Measured properties

Q: What cell volume has been measured for CsCaF3 (cubic perovskite, Pm-3m, Z = 1, X-ray powder diffraction)?
A: 92.53 Å³.

Task: give the experimental result for H6PtC4S6 (P21/c, 34 atoms per cell, 100 K, diffraction).
Answer: cell volume 506.7 Å³